DFT results

r²SCAN+rVV10 run on C6H8CoO4 [P2/c] finished: calculated logarithmic volume derivative of the minimum direct bandgap = 0.78 eV, relative change in magnetic moment per unit volumetric strain, (dM/M)/(dV/V) = 0.07, bulk modulus of elasticity = 19.4 GPa
r²SCAN run on Ti4Sc7N12 [C2/m] finished: bulk modulus K = 214 GPa
r²SCAN run on Hf4InGeC2 [P-6m2] finished: 5d-projected local density of states at the Fermi level per eV per hafnium atom = 0.49, 5s-projected local density of states at the Fermi level per eV per indium atom = 0.023, 5p-projected local density of states at the Fermi level per eV per indium atom = 0.16, 4s-projected local density of states at the Fermi level per eV per germanium atom = 0.029, 4p-projected local density of states at the Fermi level per eV per germanium atom = 0.34, 2p-projected local density of states at the Fermi level per eV per carbon atom = 0.057
r²SCAN run on Ba2GeS3F2 [Pnma], at 600 K finished: phonon thermal conductivity (κ_ph) = 1.4 W/(m·K), lattice thermal conductivity κ_pure of isotopically pure material = 1.4 W/(m·K), lattice thermal conductivity at a grain size of 100 nm = 1.1 W/(m·K), lattice thermal diffusivity (D_lat) = 0.81 mm²/s, volumetric specific heat at constant volume = 1.76 MJ/(m³ K), heat-capacity-weighted anharmonic linewidth-to-frequency ratio in percent = 4.5
r²SCAN run on La3Si3Sb [C2/m] finished: cell volume per atom = 27.6 Å^3/atom
r²SCAN run on MnLaOSe2 [C2/m] finished: r.m.s. amplitude of vibration of lanthanum parallel to the a axis at 298 K = 0.084 Å, RMS atomic displacement (La, b axis, 298 K) = 0.074 Å, u_rms,∥c(La, 298 K) = 0.085 Å, r.m.s. amplitude of vibration of manganese parallel to the a axis at 298 K = 0.080 Å, RMS atomic displacement (Mn, b axis, 298 K) = 0.093 Å, u_rms,∥c(Mn, 298 K) = 0.090 Å
r²SCAN run on TaLuP2 [P6_3/mmc] finished: bulk modulus K = 139 GPa
r²SCAN+rVV10 run on Fd-3m La2Zr2O7 (110)/I-42d ZnSnP2 (110) junction finished: work of interfacial separation = 0.83 J m-2, closest atomic contact across the interface = 1.69 Å, interface dipole potential = -1.92 eV
a hydrogen-like model (on r²SCAN+rVV10's band mass) run on HgMgSeS [R3m], silver interstitial (remark: a hydrogen-like estimate) finished: depth of the donor charge transition level from the CBM = 0.01 eV, deepest defect transition level, from the nearer of the VBM and CBM = 0.01 eV
r²SCAN+U+rVV10 run on CrNa5Br8 [Cmmm] finished: valence band effective density of states N_v at 300 K = 4.5e+20 cm^-3, energy offset ΔE to the next same-spin valence band = 0.00 eV, energy spacing ΔE between the α- and β-spin valence-band tops = 0.01 eV
r²SCAN run on NbBiRa2O6 [R-3] finished: formation energy = -2.64 eV atom⁻¹
r²SCAN+U run on V2ScSr3O9 [P-3m1] finished: stiffness coefficient c11 = 307 GPa, stiffness coefficient c12 = 103 GPa, stiffness coefficient c13 = 113 GPa, stiffness coefficient c33 = 298 GPa, stiffness coefficient c44 = 99.4 GPa, stiffness coefficient c14 = -1.3 GPa
r²SCAN run on SnAg3Y2S6 [C2/m] finished: product of resistivity and electron mean free path along the least favourable axis = 120 ×10⁻¹⁶ Ω m²
PBEsol+SOC run on IrTaGe [F-43m] finished: calculated energy band gap = 0.76 eV; vs measured: band gap = 1.64 eV (cubic half-Heusler (LiAlSi-type), ceramic, 300 K, UV-vis diffuse reflectance)
HSE06 run on nickel(II) selenate [Cmcm] finished: calculated energy band gap = 4.45 eV
r²SCAN+U run on Ti8MgO16 [P1] finished: stiffness coefficient c11 = 279 GPa, stiffness coefficient c12 = 103 GPa, stiffness coefficient c13 = 126 GPa, stiffness coefficient c22 = 264 GPa, stiffness coefficient c23 = 126 GPa, stiffness coefficient c33 = 253 GPa